compound, space group, case, experimental value, functional, remark, result
Y3Ga2Al, Pnma, -, -, r2SCAN, -, Fermi-level density of states 0.55 per eV per atom
Y2Mg3UN6, C2/m, -, -, HSE06, -, theoretical VBM–CBM gap 2.6 eV
Hf3PtCu2, P4/mmm, -, -, PBEsol, -, minimum optical phonon frequency ω_min at the Γ point (imaginary modes negative) 63.18 cm⁻¹
MnCo2Ge, Fm-3m, -, "saturation moment per atom 1.25 μB (polycrystal, 4.2 K, magnetisation at 70 kOe)", r2SCAN-L, -, net magnetization 1.3 μ_B/atom
Sc4SbAsS2, R-3m, 1 + 1 superlattice, -, optB88-vdW, doubtful: it includes the strain energy of another functional's geometry, ΔHf -1.6 eV per atom
CoCu7, Fmmm, -, -, r2SCAN+rVV10, -, ΔHf 0.1 eV per atom
gold sesquioxide (Au2O3), Fdd2, at 600 K, -, r2SCAN, -, intragrain lattice thermal conductivity along a for a grain size of 100 nm 13 W/m·K; lattice thermal conductivity along the b axis within a single 100 nm grain 8.6 W/m·K; lattice thermal conductivity along the c axis within a single 100 nm grain 4.6 W/m·K
NbCu2, I4/mmm, on the lattice of NbNi2, -, BLYP, without LO-TO splitting, highest optical phonon frequency at Γ 268 cm⁻¹
amorphous Ag–Te (14 at.% Ag and 86 at.% Te), -, -, -, r2SCAN+rVV10, a learned potential made the glass, harmonic specific heat at 500 K 0.199 J/g·K; harmonic specific heat at 600 K 0.199 J/g·K
HHgOF, Pmn21, -, -, SevenNet-0 (machine-learned potential), -, minimum optical phonon frequency ω_min at the Γ point (imaginary modes negative) 39.12 cm⁻¹
Au4In7Cu, P-43m, -, -, r2SCAN+SOC, -, ΔHf -0.2 eV per atom
chromium dinitride (CrN2), P-6m2, -, -, HSE06, -, theoretical minimum direct band gap 1.015 eV
Ni5SnS2, I4/mmm, -, -, r2SCAN+rVV10, -, total DOS at the Fermi energy calculated with SOC 0.41 per eV per atom
CuPS3, P42/mnm, at 8 GPa, -, r2SCAN+D4, -, minimum optical phonon frequency ω_min at the Γ point (imaginary modes negative) 47.81 cm⁻¹; average high-frequency dielectric constant 8.096; long-wavelength index of refraction (isotropic average) 2.845
Sc5Pd2Pt, I4/mcm, -, -, r2SCAN, -, total DOS at the Fermi energy calculated with SOC 1.01 per eV per atom
Ca2NbN3, C2/c, valence-band holes, -, HSE06 + spin-orbit coupling, -, "Seebeck coefficient (1e+18 cm⁻³ doping, 900 K) 601 uV/K; Seebeck coefficient (1e+19 cm⁻³ doping, 900 K) 404 uV/K; Seebeck coefficient (1e+20 cm⁻³ doping, 900 K) 215 uV/K; Seebeck coefficient (1e+21 cm⁻³ doping, 900 K) 72 uV/K"
PtGe2(101)/HfSiO4(100), -, -, -, r2SCAN+rVV10, this method failed a lab check: work of separation, work of separation 0.863 J/m²
Ta4Nb3W, P4/mmm, -, -, r2SCAN, -, bulk modulus K 202 GPa
SrLaNiO4, Cmcm, -, -, r2SCAN+U, -, first moment of the normalized strontium partial phonon density of states 152 cm⁻¹; first moment of the normalized lanthanum partial phonon density of states 128 cm⁻¹; first moment of the normalized nickel partial phonon density of states 298 cm⁻¹; first moment of the normalized oxygen partial phonon density of states 333 cm⁻¹
Co2P, Pnma, (201) surface, -, r2SCAN, -, specific surface energy 2.0 J/m²
SrTi4(AsO4)6, R-3, -, -, r2SCAN, -, Fröhlich polaron coupling constant for holes 13.6; mean energy of the longitudinal polar phonons 68 meV
O'-form phosphoric anhydride, -, at 300 K, -, r2SCAN+rVV10, -, 50% quantile of the κL-weighted phonon frequency distribution for a 100 nm grain size 126 cm⁻¹; 90% quantile of the κL-weighted phonon frequency distribution for a 100 nm grain size 405 cm⁻¹
LiBeSb, P63mc, -, -, r2SCAN, -, phonon cut-off frequency ν_max 503 cm⁻¹; zone-center wavenumber νLO of the highest longitudinal mode 461 cm⁻¹; centroid of the phonon DOS 266 cm⁻¹; first-moment Debye temperature 510 K; max. phononic bandgap width 56 cm⁻¹; zero-point vibrational energy (ZPVE) 49.4 meV per atom
Sr2CuAu3Al4, P-4m2, -, -, r2SCAN, -, mean net atomic charge of Sr from Bader analysis 1.40 e; mean net atomic charge of Cu from Bader analysis -0.95 e; mean net atomic charge of Au from Bader analysis -2.53 e; mean net atomic charge of Al from Bader analysis 1.43 e